Calculated properties

With r²SCAN, we obtain for tetragonal Y5NiIr4 [P4/mmm, no. 123] an interband ε2 (0.5 eV) of 98, an interband ε2 (0.75 eV) of 65, an interband ε2 (1 eV) of 36, an interband ε2 (1.25 eV) of 23, an interband ε2 (1.5 eV) of 17 and an interband ε2 (2 eV) of 9.6.
With r2SCAN+rVV10, we obtain for amorphous Si0.7Al0.13Zr0.09Y0.08O0.99N0.61 (remark: a learned potential made the glass) a density of 3.297 g/cm³, a Young's modulus of 135.579 GPa, a mean coordination of the cations of 4.424, a mean bond length of 1.840 Å and a formation energy of -2.330 eV/atom.
With r²SCAN, we obtain for Mg2AgN [Cmcm] a reflectance (450 nm) of 46 %, a reflectance (550 nm) of 54 %, a reflectance (633 nm) of 61 % and a reflectance (650 nm) of 62 %.
With r2SCAN+rVV10, we obtain for hexagonal Y6GaAs2 [P-62m, no. 189] a magnetisation of 0.31 T and a spin polarisation at Fermi level of -58 %.
Calculations on monoclinic Yb5Pt2 [C2/c, no. 15] with r²SCAN yield a plasma frequency of 1.76 eV, a rms Fermi velocity of 1.99 ×10⁵ m/s, a resistivity times mean free path of 33.7 ×10⁻¹⁶ Ω m², a lowest plasma frequency of 1.50 eV, a highest plasma frequency of 2.03 eV and a resistivity times mean free path along best axis of 26.1 ×10⁻¹⁶ Ω m².
Calculations on monoclinic Cs2NaInBr4 [P2/m, no. 10] with r2SCAN+rVV10 yield a mean electron effective mass of 0.67 electron masses.
Calculations on monoclinic AgAsCO [P21/m, no. 11] with MS0 (remark: doubtful: it includes the strain energy of another functional's geometry) yield a formation energy of 0.00 eV per atom.
Calculations on triclinic K2SiS3 (potassium metathiosilicate) [P-1, no. 2] with r2SCAN+rVV10 yield an electrons per atom (filled shells, K 3p) of 6.0, a band centre from the valence band top (filled shells, K 3p) of -12.71 eV, an electrons per atom (filled shells, Si 3p) of 2.2, an electrons per atom (filled shells, S 3p) of 4.9 and a band centre from the valence band top (filled shells, S 3p) of -1.68 eV.
With r²SCAN, we obtain for ilmenite-type CuVO3 [R-3] a hole mass (in the ab plane) of 4.2 m_e and a hole mass (along c) of 4.9 m_e.
With PBEsol, we obtain for tetragonal CsRb3Te2 [P-4m2, no. 115] a static dielectric constant of 6.1.
Calculations on antiperovskite La3SnN with r2SCAN+rVV10 yield a shear modulus of 46.0 GPa, a Young's modulus of 115 GPa, a Poisson ratio of 0.25, a density of 6.92 g/cm³, a hydrostatic bulk modulus of 76.9 GPa and a universal anisotropy index of 0.08.
With r2SCAN+rVV10 shifted to the HSE06 gap, we obtain for Cs2MgZnAs2 [Ibam] a calculated onset above band gap of 0.74 eV, an onset of direct absorption at 10 per μm of 2.68 eV, a direct absorption at 589 nm of 2.9 per μm and an efficiency of an ideal solar cell 0.5 μm thick by direct absorption of 16.6 %.
With r2SCAN+rVV10, we obtain for rhombohedral Mn3FeS6 [R-3, no. 148] a density of 3.96 g/cm³, an energy above competing phases of 47 meV/atom, a cohesive energy of 4.19 eV/atom and a states at Fermi level of 0.35 per eV per atom.
With r2SCAN+rVV10, we obtain for amorphous Hf76Ti24 oxide (remark: a learned potential made the glass) a Cahill-Pohl minimum thermal conductivity at 300 K of 0.96 W/(m K), a Cahill-Pohl minimum thermal conductivity at high temperature of 1.1 W/(m K), a longitudinal speed of sound of 4.93 km/s and a transverse speed of sound of 2.58 km/s.
Calculations on monoclinic LiSr2Nb3O10 [C2, no. 5] with r2SCAN shifted to the HSE06 gap yield a refractive index at 589 nm (along b) of 2.11, a refractive index at 589 nm (along a) of 2.11 and a refractive index at 589 nm (perpendicular to the ab plane) of 2.15.
With HSE06+SOC, we obtain for the GaAs/In0.1875Ga0.8125As0.3125P0.375Sb0.3125 heterojunction, coherently strained to (001)-oriented GaAs a hole barrier from the first layer into the second of -0.333 eV and a calculated first layer's gap of 1.304 eV.
With r2SCAN+rVV10, we obtain for monoclinic W2Te3Se [Pm, no. 6] (at 300 K) (remark: metallic, and in good metals electrons carry most of the heat; the lattice part leaves out scattering by electrons, so may be too high) a lattice thermal conductivity of 8.0 W/(m K), an isotopically pure lattice thermal conductivity of 8.2 W/(m K), a lattice thermal conductivity in 100 nm grains of 4.6 W/(m K), a lattice thermal diffusivity of 5.2 mm²/s, an isochoric heat capacity of 1.55 MJ/(m³ K) and a heat capacity weighted anharmonic linewidth percent of frequency of 0.68.
With r²SCAN, we obtain for rhombohedral Li4RuH6 [R-3c, no. 167] a gap slope with pressure of 24.6 meV/GPa, a calculated gap slope with log volume of -0.69 eV, a calculated least direct gap slope with log volume of -0.69 eV and a hydrostatic bulk modulus of 27.9 GPa.
When ZrW2O8 (P213) is measured, the C44 is 26.2 GPa (alpha, cubic, single crystal, 300 K, pulse-echo ultrasound). With PBE+U, we obtain for cubic ZrW2O8 (zirconium tungstate) [P213, no. 198] an elastic constant C33 of 143 GPa, an elastic constant C44 of 26.8 GPa and an elastic constant C66 of 26.8 GPa.
Calculations on trigonal RbLiUBr6 [P-31c, no. 163] with r2SCAN+U shifted to the HSE06 gap yield a refractive index at long wavelengths of 1.72, an electronic permittivity of 2.95, a refractive index at 589 nm of 1.76, a birefringence at long wavelengths of 0.016, a birefringence at 589 nm of 0.021 and a Abbe number of 25.
With r²SCAN, we obtain for cubic MnPd3 [Fm-3m, no. 225] a reflectance (450 nm) of 59 %, a reflectance (550 nm) of 60 %, a reflectance (633 nm) of 61 % and a reflectance (650 nm) of 61 %.
With r²SCAN, we obtain for tetragonal YbPdAuSi2 [I-4m2, no. 119] a field gradient's asymmetry (Pd) of 0.00.
With r2SCAN+U+rVV10, we obtain for HgMnI3 [P-1] a distance to the next valence band of its spin of 0.10 eV.
Calculations on monoclinic CsKAuSb [P21/m, no. 11] with PBEsol yield a bulk modulus of 18 GPa.
Calculations on LaPt2ZnSi [P4/nmm] with PET-MAD-S 1.6 (machine-learned potential) yield a formation energy of -1.08 eV per atom.
With r2SCAN+rVV10, we obtain for 1T'-tantalum(IV) telluride a highest mode slope of 2.4 cm-1/GPa, a highest mode Gruneisen parameter of 0.37, a least Gruneisen parameter of modes from 50 cm-1 of 0.37 and a bulk modulus of 36 GPa.
Calculations on orthorhombic SrCuZrS3 [Cmcm, no. 63] with r²SCAN yield a states at the Fermi level of 0.34 per eV per atom.
Calculations on the 2D heterostructure MoS2/MoSe2 with r2SCAN+rVV10 with HSE06 band edges yield an electron barrier from the lower sheet into the upper of -0.346 eV.
With HSE06, we obtain for orthorhombic AgBi2InSe5 [Cmc21, no. 36] a calculated band gap of 1.39 eV.
Calculations on monoclinic FePdBr5 [C2/c, no. 15] with r2SCAN+U+rVV10 shifted to the HSE06 gap yield a refractive index at 589 nm (along b) of 2.48, a refractive index at 589 nm (at 13° from a) of 2.95 and a refractive index at 589 nm (at 13° from c) of 3.47.
With r²SCAN, we obtain for tetragonal BaMg2AgIn [I4mm, no. 107] (remark: elastically unstable) a density of 4.77 g/cm³.
Calculations on monoclinic BaSrSn2Te4 [P2/m, no. 10] with PET-OMat-S (machine-learned potential) yield a lowest optical phonon at the zone centre (negative if imaginary) of 34.08 cm⁻¹.